DFT results

Crystal	Space group	Case	Method	Remark	Result	lab value
Rb2KAs2Cl9	P321	-	r2SCAN+rVV10	-	C$_{11}$ 28.1 GPa; C$_{12}$ 12.7 GPa; C$_{13}$ 11.1 GPa; C$_{33}$ 40.0 GPa; C$_{44}$ 10.7 GPa; C$_{14}$ 0.9 GPa	-
Ni$_5$InGa$_2$	I4/mmm	-	r2SCAN	-	C$_{11}$ 247 GPa; C$_{12}$ 106 GPa; C$_{13}$ 168 GPa; C$_{33}$ 187 GPa; C$_{44}$ 96.6 GPa; C$_{66}$ 58.0 GPa	-
Ca$_2$NCl	R$\bar{3}$m	temperature: 300 K	r2SCAN	-	lattice thermal conductivity (κ$_l$) along [100] 9.0 W m-1 K-1; κ$_L$ along b 9.0 W m-1 K-1; κ$_L$ along c 4.1 W m-1 K-1	-
CaFe3Ti4O12	Im-3	-	r2SCAN+U (on a learned potential's structures, which DFT didn't relax again where its forces were small, with any size correction from that potential's own relaxations)	here with no correction for the supercell's size	migration energy E$_m$ of H_i along the easiest route 0.392 eV	-
MgNb$_2$O$_4$	Pnnm	-	HSE06	-	electronic dielectric constant 8.08; minimum optical phonon frequency at q = 0 79 cm⁻¹; highest Γ-point phonon frequency including LO–TO splitting 755 cm⁻¹	-
2H-MoSe2	P63/mmc	-	PBEsol, with the gap widened to HSE06's	-	ion-clamped dielectric constant (E$_g$ increased to the HSE06 value) 11.7; static permittivity ε$_s$ (HSE06-corrected band gap) 12.0	-
HfRh3B	Pm-3m	electrons	r2SCAN + spin-orbit coupling	The undoped crystal's own electrons and holes change the coefficient by 10 μV/K or more up to 10¹⁹ per cm³ at 300 K, up to 10²⁰ at 600 K and up to 10²⁰ at 900 K, and the second set's often at heavier doping and lower temperature too. Those values hang on the gap, and on giving electrons and holes the same relaxation time. r2SCAN usually makes a gap too narrow. HSE06 gives these bands a gap of 0.11 eV	Seebeck coefficient S at T = 600 K and doping concentration 1e+18 cm⁻³ -15 μV/K; Seebeck coefficient S at T = 600 K and doping concentration 1e+19 cm⁻³ -25 μV/K; Seebeck coefficient S at T = 600 K and doping concentration 1e+20 cm⁻³ -81 μV/K	-
C$_{12}$H$_{24}$Br$_2$N$_6$S$_3$Zn	R3	-	r2SCAN+rVV10	-	atomic volume 10.8 Å3/atom	volume 11.27 Å³/atom (296 K, diffraction)
Cmcm InPO4(011) on Pbca HfO2(010)	-	-	r2SCAN+rVV10 with HSE06 band edges	-	valence band offset (film relative to the substrate) 0.98 eV; conduction band offset (film relative to the substrate) -0.50 eV	-
Ca$_4$TeSI$_2$	P2/m	-	PET-OMat-S (machine-learned potential)	-	wavenumber of the lowest-lying optical phonon at the Brillouin zone centre (negative if imaginary) 54.99 cm⁻¹	-
La2Ni2Ir	Immm	-	r2SCAN	-	C$_{11}$ 162 GPa; C$_{12}$ 86.1 GPa; C$_{13}$ 79.4 GPa; C$_{22}$ 155 GPa; C$_{23}$ 74.7 GPa; C$_{33}$ 119 GPa	-
NiAlGe	F$\bar{4}$3m	-	r2SCAN	-	bulk elastic modulus 137 GPa	-